DFT results

crystal; space group; theory; result; experimental value
NaTaO3; R3c; PBEsol; static k value 120.6; NaTaO3 (Pnma): static permittivity 113.8 (polycrystal, microwave measurement at 3.52 GHz)
TlBiF4; C2/m; r²SCAN+rVV10; atomic volume 16.0 Å³/atom; -
Ca2BrCl3; P42nm; r²SCAN+rVV10; theoretical band gap Eg 5.36 eV; -
GeSiC2; P-4m2; LDA; theoretical band gap Eg 1.54 eV; -
CuBaAs; P-6m2; PBEsol; frequency of the lowest Γ-point optical mode (negative values denote imaginary frequencies) 100.1 cm⁻¹; -
Sr2FeGaO5; Ima2; PBEsol; total magnetic moment per atom 0.00 μ_B/atom; -
K4AgI3; Pm-3m; r²SCAN+rVV10; theoretical band gap Eg 2.73 eV; -
CaWN3; P1; r2SCAN; total magnetic moment per atom 0.00 μ_B/atom; -
Sb(SO4)Cl; P-1; r²SCAN+rVV10; "mass density 3.41 g/cm^3; energy of cohesion 4.00 eV atom⁻¹"; -
cubic spinel ZnIn2O4; -; r²SCAN+D4; electron effective mass m* 0.22 m0; -
Na2S2; Pnnm; r2SCAN; formation enthalpy -0.97 eV atom⁻¹; Na2S2 (P-62m): formation enthalpy -94.9 kcal/mol, or -1.03 eV/atom (298 K)
Ba2Be3O5; P321; r2SCAN; "mass density 4.62 g/cm^3; energy of cohesion 5.88 eV atom⁻¹"; -